Calculated properties

DFT (r2SCAN) gives WCu2Ni (space group I4/mmm) a min. optical phonon freq. at Γ (imag. as negative) of 154.6 cm^-1.
DFT (r2SCAN) predicts that wakefieldite (YVO4) (pressurized to 1.5 GPa) has a min. optical phonon freq. at Γ (imag. as negative) of 82.75 cm^-1, a κl,avg (300 K) of 9.639 W/(m K), a κph(300 K) perpendicular to the c axis of 8.623 W/(m K), a κL along the c axis at 300 K of 11.67 W/(m K) and a mean κ_lat of the monoisotopic crystal at T = 300 K of 9.649 W/(m K). As measured, YVO4 (I41/amd) has a thermal conductivity of 7 W/(m K) (single crystal, along a, undoped, approximate literature average) and a thermal conductivity of 9.5 W/(m K) (single crystal, along c, undoped, approximate literature average). As measured, YVO4 (I41/amd) at ambient pressure has a thermal conductivity of 8.9 W/(m K) (in the basal plane, 295 K, quasi-one-dimensional flash method).
DFT (r2SCAN) predicts that MgSn4SeTe4 (space group I4mm) has a min. optical phonon freq. at Γ (imag. as negative) of -72.02 cm^-1.
r²SCAN+D3(BJ)-ATM predicts that BaZrO3 (space group R-3) has a min. optical phonon freq. at Γ (imag. as negative) of 106.4 cm^-1, an orientationally averaged electronic relative permittivity εr,∞ of 3.933, a directionally averaged long-wavelength refractive index of 1.983 and a refractive index difference ne − no of -0.076. In the lab, BaZrO3 (Pm-3m) shows an electronic permittivity of 4.
DFT-PBEsol predicts that Si2S3O (space group C2) has a min. optical phonon freq. at Γ (imag. as negative) of 101.1 cm^-1.
PET-OMAD-S (machine-learned potential) gives Hg2Zn4S3Se3 (space group P3m1) a min. optical phonon freq. at Γ (imag. as negative) of 21.48 cm^-1.
DFT-PBEsol predicts that Mg3ZnO4 (space group Pmmm) (-1.2% biaxial strain in the (001) plane) has a min. optical phonon freq. at Γ (imag. as negative) of 153.6 cm^-1, a κl,avg (300 K) of 21.45 W/(m K) and a mean κ_lat of the monoisotopic crystal at T = 300 K of 22.28 W/(m K).
DFT-PBEsol predicts that ordered Cd0.6Hg0.4Se (space group I-4m2) (uniaxial [100] strain of -1%) has a min. optical phonon freq. at Γ (imag. as negative) of 20.23 cm^-1.